C15 YbFe2, neutral Fe antisite on the Yb site, 24-atom cell / HSE (remark: doubtful: the cells may be in different spin or electronic states, so their differences needn't come from the stated change) / DOS within ~0.4 eV of E_F 0.767 states/eV per atom / spin polarization around the Fermi energy -70.65 % / cell spin magnetic moment 42.42 Bohr magnetons / max. atomic spin moment m_s 3.199 Bohr magnetons
TlLa3O6 (space group Cmc2_1) / r²SCAN + SOC / E_g (r2SCAN+SOC) 2.15 eV
MgIn2Ga (space group P4/mmm) / r²SCAN / E_f -0.03 eV per atom
Au8In2Bi (space group P-1), -1.6% biaxial strain in the (100) plane / r²SCAN / lattice constant a 5.477 angstrom / lattice parameter b 5.628 angstrom / cell length c 7.892 angstrom / calculated density 14.89 g/cm3 / mean nearest-neighbour distance 2.815 angstrom / shortest Au nearest-neighbour distance 2.736 angstrom
Ba3Ag (space group Cmcm) / r²SCAN / mean atomic volume 50.3 A^3/atom
Tb7MnI12 (space group R-3) / r²SCAN+rVV10 / energy offset ΔE to the next same-spin valence band 0.00 eV
L12 CoPt3(111), CoPt3 termination above CoPt3 / r²SCAN / E_vac − E_F 5.30 eV
Sc2Nb2N (space group P4/nmm) / r²SCAN / mean atomic volume 16.4 A^3/atom
NaNO2 (space group Imm2) / B3LYP, Reuss's bound, as under hydrostatic pressure / bulk modulus B 25 GPa [observed: bulk modulus = 21.9 GPa (single crystal, X-ray diffraction in a diamond anvil cell)]
Rb2MnF5 (space group P4/mmm) / GW (G0W0@r²SCAN) / calculated smallest direct gap 5.57 eV / calculated fundamental gap including spin–orbit effects 5.57 eV / quasiparticle weight at the valence band maximum 0.76 / spectral weight of the quasiparticle peak at the CBM 0.76
FeNi6Pd2 (space group C2/m) / r²SCAN / density of states at the Fermi level 0.77 per eV per atom
ZrRh6Ge4 (space group P-6m2) / r²SCAN / L* (CIELAB colour) 78 / CIELAB a* (+ red, − green) -1 / CIELAB yellow-blue coordinate b* 3 / C* value in CIELAB color space 3
Zr2TiSe3Te3 (space group P3m1) / rVV10 (remark: doubtful) / DOS within ~0.4 eV of E_F 0.352 states/eV per atom
La3Ni2O6 (La-326) (space group I4/mmm) / r²SCAN / mean atomic volume 13.8 A^3/atom [observed: volume = 13.83 Å³/atom (298 K, diffraction)]
C32H30CoN2O10 (space group P-1) / r²SCAN+rVV10 / stiffness matrix element C44 6.0 GPa / stiffness matrix element C55 3.5 GPa / stiffness matrix element C66 6.3 GPa / stiffness matrix element C14 -1.3 GPa / stiffness matrix element C15 -1.8 GPa / stiffness matrix element C16 -1.1 GPa
TaW (space group P4/nmm) / r²SCAN / Debye temperature Θ_D from the average sound velocity 305.5 K
CoNi3Pt (space group P2_1/m) / r²SCAN + SOC / magnetic polarization J (spin only) 0.92 T
chalcopyrite GaAlN2(110) / r²SCAN (remark: on (110), with the saddle 0.03 eV below the gas) / dissociative adsorption barrier of gas-phase H2 (r2SCAN) 0 eV
TbCo2Ge2 (space group I4/mmm) / r²SCAN / ρλ along the worst axis 19.5 ×10⁻¹⁶ Ω m²
Zr5WZn2 (space group I4/mmm), -1% biaxial strain in the (110) plane / r²SCAN / lattice constant a 4.900 angstrom / cell length c 12.99 angstrom / calculated density 8.209 g/cm3 / mean nearest-neighbour distance 2.930 angstrom / shortest Zn nearest-neighbour distance 2.922 angstrom / maximum distance from Zn to its first-shell neighbors 3.513 angstrom
Ni2Ir(131) (space group Cmcm) / the study of adsorption in BEEF-vdW (on RPBE's structures) / σ_BEEF-vdW(ΔE_ads(H)) 0.08 eV / BEEF-vdW ensemble standard deviation of the CO adsorption energy 0.15 eV / BEEF-vdW ensemble spread of the difference between the H* and CO* binding energies 0.11 eV
rhombohedral RbHoSe2(10-11)/tetragonal CuGaSe2(110) interface / r²SCAN+rVV10 with HSE06 band edges (remark: 4f levels left out) / valence-band edge of the film above that of the substrate -0.308 eV / conduction-band edge of the film above that of the substrate 0.892 eV
Cs2NbO3F (space group I4mm) / GGA-PBEsol (remark: doubtful) / conduction-band effective mass 0.43 m0
BaPoO3 (space group P21/m) / r²SCAN / ΔE_hull 24 meV/atom / E_coh 4.47 eV per atom / calculated density 6.81 g/cm3 / E_form (SOC) -1.816 eV per atom